## ε-indium monoselenide
HSE06+D3 results
remark: without LO-TO splitting
highest optical phonon frequency at Γ: 230 cm⁻¹
experimental value: highest zone-centre phonon 226 cm⁻¹ (Raman scattering)

## monoclinic Ge2 Si2 V1 W1 (space group Cm, No. 8)
SevenNet-0 (machine-learned potential) results
remark: without LO-TO splitting
highest optical phonon frequency at Γ: 329 cm⁻¹